Computed values

Task: estimate the r2SCAN+rVV10 result for Sr3As4 (space group Fdd2).
Answer: vibrational entropy (50 K) 37.1 J/(mol K), vibrational entropy (100 K) 109.2 J/(mol K), vibrational entropy (200 K) 212.1 J/(mol K), vibrational entropy (298 K) 278.6 J/(mol K), vibrational entropy (600 K) 398.3 J/(mol K) and vibrational entropy (1000 K) 487.2 J/(mol K)

Task: estimate the DFT (r2SCAN) result for Ba2La4CuPtO10 (space group Cmmm).
Answer: vibrational entropy (50 K) 49 J/(mol K), vibrational entropy (100 K) 158 J/(mol K), vibrational entropy (200 K) 351 J/(mol K), vibrational entropy (298 K) 497 J/(mol K), vibrational entropy (600 K) 785 J/(mol K) and vibrational entropy (1000 K) 1008 J/(mol K)

Task: estimate the DFT (r2SCAN) result for magnesium zirconium sulfide (Mg6ZrS8) (space group Fm-3m).
Answer: vibrational entropy (50 K) 20 J/(mol K), vibrational entropy (100 K) 96 J/(mol K), vibrational entropy (200 K) 267 J/(mol K), vibrational entropy (298 K) 394 J/(mol K), vibrational entropy (600 K) 642 J/(mol K) and vibrational entropy (1000 K) 831 J/(mol K)

Q: What does DFT (r2SCAN) give for Sr2TiO3F2 (space group P4/nmm)?
A: The vibrational entropy (50 K) is 13.6 J/(mol K), the vibrational entropy (100 K) is 52.0 J/(mol K), the vibrational entropy (200 K) is 128.8 J/(mol K), the vibrational entropy (298 K) is 189.6 J/(mol K), the vibrational entropy (600 K) is 315.2 J/(mol K) and the vibrational entropy (1000 K) is 413.6 J/(mol K).

Q: What does DFT (r2SCAN) give for norsethite BaMg(CO3)2 (space group R-3c)?
A: The vibrational entropy (50 K) is 21 J/(mol K), the vibrational entropy (100 K) is 62 J/(mol K), the vibrational entropy (200 K) is 136 J/(mol K), the vibrational entropy (298 K) is 194 J/(mol K), the vibrational entropy (600 K) is 322 J/(mol K) and the vibrational entropy (1000 K) is 434 J/(mol K).

Task: estimate the DFT (r2SCAN) result for strontium hafnium tin oxide (Sr2HfSnO6) (space group P21/c).
Answer: vibrational entropy (50 K) 16 J/(mol K), vibrational entropy (100 K) 62 J/(mol K), vibrational entropy (200 K) 156 J/(mol K), vibrational entropy (298 K) 230 J/(mol K), vibrational entropy (600 K) 385 J/(mol K) and vibrational entropy (1000 K) 507 J/(mol K)

Q: What does r2SCAN+U give for niobium vanadium fluoride (NbVF6) (space group P-1)?
A: The vibrational entropy (50 K) is 18.4 J/(mol K), the vibrational entropy (100 K) is 60.0 J/(mol K), the vibrational entropy (200 K) is 140.0 J/(mol K), the vibrational entropy (298 K) is 202.4 J/(mol K), the vibrational entropy (600 K) is 328.8 J/(mol K) and the vibrational entropy (1000 K) is 428.0 J/(mol K).

Task: estimate the DFT (r2SCAN) result for strontium copper germanide (SrCu2Ge2) (space group I4/mmm).
Answer: vibrational entropy (50 K) 21.0 J/(mol K), vibrational entropy (100 K) 67.5 J/(mol K), vibrational entropy (200 K) 139.0 J/(mol K), vibrational entropy (298 K) 185.5 J/(mol K), vibrational entropy (600 K) 271.0 J/(mol K) and vibrational entropy (1000 K) 334.0 J/(mol K)

Q: What does DFT (r2SCAN) give for lanthanum zirconium sulfide (La2ZrS5) (space group Pnma)?
A: The vibrational entropy (50 K) is 21.6 J/(mol K), the vibrational entropy (100 K) is 75.2 J/(mol K), the vibrational entropy (200 K) is 173.6 J/(mol K), the vibrational entropy (298 K) is 244.0 J/(mol K), the vibrational entropy (600 K) is 377.6 J/(mol K) and the vibrational entropy (1000 K) is 478.4 J/(mol K).

Task: estimate the r2SCAN+U result for RbAg2FeV2O8 (space group P-3).
Answer: vibrational entropy (50 K) 42 J/(mol K), vibrational entropy (100 K) 119 J/(mol K), vibrational entropy (200 K) 252 J/(mol K), vibrational entropy (298 K) 353 J/(mol K), vibrational entropy (600 K) 564 J/(mol K) and vibrational entropy (1000 K) 735 J/(mol K)

Q: What does DFT (r2SCAN) give for copper aluminum chromium selenide (CuAlCr4Se8) (space group F-43m)?
A: The vibrational entropy (50 K) is 35 J/(mol K), the vibrational entropy (100 K) is 133 J/(mol K), the vibrational entropy (200 K) is 308 J/(mol K), the vibrational entropy (298 K) is 433 J/(mol K), the vibrational entropy (600 K) is 666 J/(mol K) and the vibrational entropy (1000 K) is 843 J/(mol K).

Task: estimate the r2SCAN+rVV10 result for Se2S (space group P21).
Answer: vibrational entropy (50 K) 20.7 J/(mol K), vibrational entropy (100 K) 47.7 J/(mol K), vibrational entropy (200 K) 87.3 J/(mol K), vibrational entropy (298 K) 114.3 J/(mol K), vibrational entropy (600 K) 164.4 J/(mol K) and vibrational entropy (1000 K) 202.2 J/(mol K)

Task: estimate the r2SCAN+rVV10 result for magnesium zinc telluride (MgZnTe2) (space group Pna21).
Answer: vibrational entropy (50 K) 27.2 J/(mol K), vibrational entropy (100 K) 65.2 J/(mol K), vibrational entropy (200 K) 121.2 J/(mol K), vibrational entropy (298 K) 158.0 J/(mol K), vibrational entropy (600 K) 226.0 J/(mol K) and vibrational entropy (1000 K) 276.4 J/(mol K)

Q: What does DFT (r2SCAN) give for monoclinic CsHSO4?
A: The vibrational entropy (50 K) is 33.6 J/(mol K), the vibrational entropy (100 K) is 72.8 J/(mol K), the vibrational entropy (200 K) is 126.0 J/(mol K), the vibrational entropy (298 K) is 165.2 J/(mol K), the vibrational entropy (600 K) is 252.0 J/(mol K) and the vibrational entropy (1000 K) is 328.3 J/(mol K).

Q: What does DFT (r2SCAN) give for AlSbO4 (space group I41md)?
A: The vibrational entropy (50 K) is 1.8 J/(mol K), the vibrational entropy (100 K) is 12.6 J/(mol K), the vibrational entropy (200 K) is 45.6 J/(mol K), the vibrational entropy (298 K) is 80.4 J/(mol K), the vibrational entropy (600 K) is 164.4 J/(mol K) and the vibrational entropy (1000 K) is 235.2 J/(mol K).

Q: What does r2SCAN+rVV10 give for AgCuCdGeSe4 (space group I-4)?
A: The vibrational entropy (50 K) is 61.6 J/(mol K), the vibrational entropy (100 K) is 139.2 J/(mol K), the vibrational entropy (200 K) is 252.8 J/(mol K), the vibrational entropy (298 K) is 327.2 J/(mol K), the vibrational entropy (600 K) is 464.0 J/(mol K) and the vibrational entropy (1000 K) is 564.8 J/(mol K).

Task: estimate the r2SCAN+rVV10 result for potassium magnesium chloride (K2Mg3Cl8) (space group C2/m).
Answer: vibrational entropy (50 K) 47 J/(mol K), vibrational entropy (100 K) 147 J/(mol K), vibrational entropy (200 K) 316 J/(mol K), vibrational entropy (298 K) 433 J/(mol K), vibrational entropy (600 K) 651 J/(mol K) and vibrational entropy (1000 K) 815 J/(mol K)

Q: What does r2SCAN+U give for manganese niobium oxide (Mn4Nb2O9) (space group P-3c1)?
A: The vibrational entropy (50 K) is 16 J/(mol K), the vibrational entropy (100 K) is 74 J/(mol K), the vibrational entropy (200 K) is 201 J/(mol K), the vibrational entropy (298 K) is 309 J/(mol K), the vibrational entropy (600 K) is 537 J/(mol K) and the vibrational entropy (1000 K) is 722 J/(mol K).

Task: estimate the DFT (r2SCAN) result for titanium tantalum carbide (Ti3TaC4) (space group Cmmm).
Answer: vibrational entropy (100 K) 20.0 J/(mol K), vibrational entropy (200 K) 68.0 J/(mol K), vibrational entropy (298 K) 116.0 J/(mol K), vibrational entropy (600 K) 229.6 J/(mol K) and vibrational entropy (1000 K) 325.6 J/(mol K)

Task: estimate the DFT (r2SCAN) result for BaGa2Ge2O8 (space group P21/c).
Answer: vibrational entropy (50 K) 27 J/(mol K), vibrational entropy (100 K) 86 J/(mol K), vibrational entropy (200 K) 191 J/(mol K), vibrational entropy (298 K) 278 J/(mol K), vibrational entropy (600 K) 467 J/(mol K) and vibrational entropy (1000 K) 623 J/(mol K)

Task: estimate the DFT (r2SCAN) result for magnesium zinc molybdenum nitride (Mg2ZnMoN4) (space group I-42m).
Answer: vibrational entropy (50 K) 5.6 J/(mol K), vibrational entropy (100 K) 28.0 J/(mol K), vibrational entropy (200 K) 83.2 J/(mol K), vibrational entropy (298 K) 133.6 J/(mol K), vibrational entropy (600 K) 248.8 J/(mol K) and vibrational entropy (1000 K) 344.8 J/(mol K)

Q: What does DFT (r2SCAN) give for SrTi(PO4)2 (space group C2/c)?
A: The vibrational entropy (50 K) is 13 J/(mol K), the vibrational entropy (100 K) is 50 J/(mol K), the vibrational entropy (200 K) is 132 J/(mol K), the vibrational entropy (298 K) is 202 J/(mol K), the vibrational entropy (600 K) is 364 J/(mol K) and the vibrational entropy (1000 K) is 503 J/(mol K).

Q: What does r2SCAN+rVV10 give for Cd4Se3S (space group Pmn21)?
A: The vibrational entropy (50 K) is 65.6 J/(mol K), the vibrational entropy (100 K) is 144.0 J/(mol K), the vibrational entropy (200 K) is 257.6 J/(mol K), the vibrational entropy (298 K) is 332.0 J/(mol K), the vibrational entropy (600 K) is 468.0 J/(mol K) and the vibrational entropy (1000 K) is 568.8 J/(mol K).

Q: What does r2SCAN+rVV10 give for potassium tin arsenide (KSnAs) (space group P63mc)?
A: The vibrational entropy (50 K) is 20.7 J/(mol K), the vibrational entropy (100 K) is 51.9 J/(mol K), the vibrational entropy (200 K) is 96.3 J/(mol K), the vibrational entropy (298 K) is 124.8 J/(mol K), the vibrational entropy (600 K) is 176.1 J/(mol K) and the vibrational entropy (1000 K) is 214.2 J/(mol K).

Q: What does r2SCAN+rVV10 give for Ba(AsF6)2 (space group P1)?
A: The vibrational entropy (50 K) is 54 J/(mol K), the vibrational entropy (100 K) is 129 J/(mol K), the vibrational entropy (200 K) is 260 J/(mol K), the vibrational entropy (298 K) is 366 J/(mol K), the vibrational entropy (600 K) is 591 J/(mol K) and the vibrational entropy (1000 K) is 774 J/(mol K).

Task: estimate the r2SCAN+rVV10 result for 2H-WS2.
Answer: vibrational entropy (50 K) 4.5 J/(mol K), vibrational entropy (100 K) 16.2 J/(mol K), vibrational entropy (200 K) 43.5 J/(mol K), vibrational entropy (298 K) 66.9 J/(mol K), vibrational entropy (600 K) 114.3 J/(mol K) and vibrational entropy (1000 K) 151.5 J/(mol K)
As measured, it has a standard entropy of 67.8 J/(mol K) (298.15 K, evaluated compilation).

Task: estimate the DFT (r2SCAN) result for Li2O2 (space group P-62m).
Answer: vibrational entropy (50 K) 1.2 J/(mol K), vibrational entropy (100 K) 8.0 J/(mol K), vibrational entropy (200 K) 34.0 J/(mol K), vibrational entropy (298 K) 60.0 J/(mol K), vibrational entropy (600 K) 118.4 J/(mol K) and vibrational entropy (1000 K) 166.8 J/(mol K)
Measurements on Li2O2 (hexagonal, P63/mmc) find a standard entropy of 13.5 cal/(mol K).

Task: estimate the DFT (r2SCAN) result for Ba3SrNb2O9 (space group P63/m).
Answer: vibrational entropy (50 K) 51 J/(mol K), vibrational entropy (100 K) 138 J/(mol K), vibrational entropy (200 K) 288 J/(mol K), vibrational entropy (298 K) 402 J/(mol K), vibrational entropy (600 K) 636 J/(mol K) and vibrational entropy (1000 K) 820 J/(mol K)

Q: What does DFT (r2SCAN) give for NaMgBO3 (space group C2/c)?
A: The vibrational entropy (50 K) is 3.6 J/(mol K), the vibrational entropy (100 K) is 21.0 J/(mol K), the vibrational entropy (200 K) is 63.6 J/(mol K), the vibrational entropy (298 K) is 99.6 J/(mol K), the vibrational entropy (600 K) is 181.8 J/(mol K) and the vibrational entropy (1000 K) is 251.4 J/(mol K).

Q: What does DFT (r2SCAN) give for Mg3CdO4 (space group Pmn21)?
A: The vibrational entropy (50 K) is 9.6 J/(mol K), the vibrational entropy (100 K) is 33.6 J/(mol K), the vibrational entropy (200 K) is 90.4 J/(mol K), the vibrational entropy (298 K) is 144.0 J/(mol K), the vibrational entropy (600 K) is 263.2 J/(mol K) and the vibrational entropy (1000 K) is 360.8 J/(mol K).

Q: What does r2SCAN+rVV10 give for rubidium manganese telluride (Rb2MnTe2) (space group Ibam)?
A: The vibrational entropy (50 K) is 54.5 J/(mol K), the vibrational entropy (100 K) is 118.5 J/(mol K), the vibrational entropy (200 K) is 197.0 J/(mol K), the vibrational entropy (298 K) is 245.5 J/(mol K), the vibrational entropy (600 K) is 331.5 J/(mol K) and the vibrational entropy (1000 K) is 395.0 J/(mol K).

Q: What does DFT (r2SCAN) give for MoP2 (space group Cmc21)?
A: The vibrational entropy (50 K) is 1.2 J/(mol K), the vibrational entropy (100 K) is 9.9 J/(mol K), the vibrational entropy (200 K) is 35.7 J/(mol K), the vibrational entropy (298 K) is 58.5 J/(mol K), the vibrational entropy (600 K) is 105.9 J/(mol K) and the vibrational entropy (1000 K) is 142.8 J/(mol K).